At the r2SCAN+rVV10 level, Rb4PdP2S8 (space group P-1) shows a theoretical least direct gap of 2.03 eV.
According to PBE0, Zn3P2S8 (space group P-4n2) (structure from r2SCAN relaxation) has a theoretical least direct gap of 4.19 eV. Measurements on Zn3P2S8 (P-4n2) find a band gap of 3.12 eV (optical).
According to HSE06, PbPa2NpO8 (space group I-4m2) has a theoretical least direct gap of 2.11 eV.
According to HSE06, Tl4AlF7 (space group C2/m) has a theoretical least direct gap of 4.47 eV, a theoretical band gap with spin-orbit coupling of 4.00 eV and a theoretical least direct gap with spin-orbit coupling of 4.29 eV.
According to HSE06+D3, zincblende boron antimonide has a theoretical least direct gap of 3.75 eV, a theoretical band gap with spin-orbit coupling of 1.08 eV, a density of 6.39 g/cm³ and an energy above competing phases of 282 meV/atom.
At the r2SCAN level, K2Cu3(SeO3)4 (space group P-1) shows a theoretical least direct gap of 1.45 eV.
According to HSE06, C9H11Cl3N6Pt (space group P2_1/m) has a theoretical least direct gap of 3.64 eV, a theoretical band gap with spin-orbit coupling of 3.69 eV and a theoretical least direct gap with spin-orbit coupling of 3.69 eV.
At the G₀W₀@r2SCAN level, gamma-germanium nitride (structure from r2SCAN relaxation) shows a theoretical least direct gap of 3.66 eV.